First-principles data

We ran r2SCAN+rVV10 on SrLaAsSe (space group R3m) (T/K = 300) and found that its median mean free path Λ of thermal energy carriers is 42 nm, its median group velocity of heat-carrying phonons is 1.9 km s⁻¹ and its thermal-conductivity-weighted median phonon lifetime is 21 ps. In experiments on C3H6LiO7P (P-1), the volume is 9.61 Å³/atom (85 K, diffraction). We ran r2SCAN+rVV10 on C3H6LiO7P (space group P-1) and found that its average volume per atom is 9 Å³ per atom.